DFT results

[DFT-r2SCAN] CsLu2F7 in Cmmm: hole effective mass along the a axis = 4.4 m_0, effective mass of holes in the c direction = 7.2 m_0, effective hole mass parallel to b = 8.4 m_0
[DFT-HSE06] MgSnAsP in Cc, (110) surface, ending in half a plane of As over Mg, As and Sn, from the bulk band edges: surface ionization potential = 4.87 eV
[r2SCAN+D3] O'3-sodium nickel dioxide in C2/m: spin magnetic moment μS on the nickel atom = 0.83 μ_B [expt.: ordered moment = 1 μB (monoclinic Jahn-Teller distorted layered structure, powder, for Ni, neutron diffraction)]
[DFT-PBEsol] MoCo2Al in Fm-3m, neutral Co-on-Mo antisite defect, simulation box of 32 atoms: electronic density of states near the Fermi level (within about 0.4 eV) = 0.950 states/eV per atom, spin polarisation near the Fermi level = -5.34 %, max. atomic spin moment ms = 1.646 μ_B
[DFT-r2SCAN] Al3GaTiO8 in Cm: atomic volume = 10.5 A^3/atom
[DFT-r2SCAN] Ti3CrRh2 in Cmmm: single-crystal elastic constant C44 = 67.5 GPa, single-crystal elastic constant C55 = 69.0 GPa, single-crystal elastic constant C66 = 128 GPa
[DFT-r2SCAN] half-Heusler ScRhTe: incompressibility = 121 GPa
[SevenNet-0 (machine-learned potential)] Mn2FeHf3Sb6 in P-31m: heat of formation = -0.26 eV atom⁻¹
[DFT-r2SCAN] W2NiB2 in P4/mbm: 5d-projected local density of states at the Fermi level per eV per tungsten atom = 0.55, 3d-projected local density of states at the Fermi level per eV per nickel atom = 0.43, 2p-projected local density of states at the Fermi level per eV per boron atom = 0.070
[DFT-r2SCAN] β-trisilicon tetranitride, Ti replacing Si paired with a Si-on-N antisite defect: metastable E(0/−1) - E_VBM = 3.29 eV, metastable E(−1/−2) - E_VBM = 3.54 eV
[vdW-DF-cx] Lu2CS in P6_3/mmc: atomic volume = 17.2 A^3/atom
[DFT-r2SCAN] HfZr5Co6 in Immm: average Bader charge of Hf = 1.33 e, average Bader charge of Zr = 1.36 e, average Bader charge of Co = -1.36 e
[DFT-r2SCAN] La2OS2 in Cmc2_1: mean phonon frequency ⟨ω⟩ for La atoms = 121 cm⁻¹, mean phonon frequency ⟨ω⟩ for O atoms = 316 cm⁻¹, mean phonon frequency ⟨ω⟩ for S atoms = 213 cm⁻¹
[DFT-r2SCAN] Pr4Si2O7Se3 in I4_1/amd: first-neighbor distance r(Si–O) = 1.63 Å, first-neighbor distance r(Pr–O) = 2.41 Å, first-neighbor distance r(Pr–Se) = 2.97 Å
[DFT-HSE06] Pt2SeS in P-4m2: high-frequency dielectric constant ε∞ = 10.9, index of refraction (n) = 3.30, refractive index anisotropy (Δn) = 0.607, R (below Eg) = 0.286, αel = 14.7 Å³ per formula unit
[DFT-r2SCAN] V2WMo in P4/mmm: Drude plasma energy ħΩ_p = 7.55 eV, rms band velocity at the Fermi level = 6.73 ×10⁵ m/s, ρ0λ product = 6.42 ×10⁻¹⁶ Ω m²
[r2SCAN+D3(BJ)-ATM] Cd3HgTe4 in R3m: theoretical band gap = 0.57 eV [expt.: Cd0.75Hg0.25Te (alloy, F-43m): optical gap = 1.03 eV (film, electrodeposited, annealed at 300 C, optical absorption)]
[DFT-r2SCAN] ternesite (calcium silicosulfate): highest infrared-active longitudinal optical mode frequency = 1188 cm⁻¹
[the relaxation of a second structure type (r2SCAN)] NaScTe2 in R-3m: DFT band gap in the chalcopyrite structure = 2.35 eV
[r2SCAN+U+rVV10] SnMoO2 in P2/c, at 600 kelvin: median free path ℓ of the phonons that carry heat = 5.9 nm, median vg of heat-carrying phonons = 2.4 km s⁻¹, median lifetime of heat-carrying phonons = 2.1 ps
[r2SCAN+rVV10] Bi4Te3Se3 in Cm, at 300 K: median free path ℓ of the phonons that carry heat = 46 nm, median vg of heat-carrying phonons = 1.4 km s⁻¹, median lifetime of heat-carrying phonons = 30 ps
[DFT-r2SCAN] tetragonal molybdenum monoboride, neutral B vacancy, B-rich chemical potentials: unrelaxed defect formation energy = 1.14 eV, ΔM_net = 0.0 μ_B
[WC] Na2LiInI4 in I4/mmm: atomic volume = 33.4 A^3/atom
[DFT-HSE06] RbAgF2 in R-3m: theoretical band gap = 4.30 eV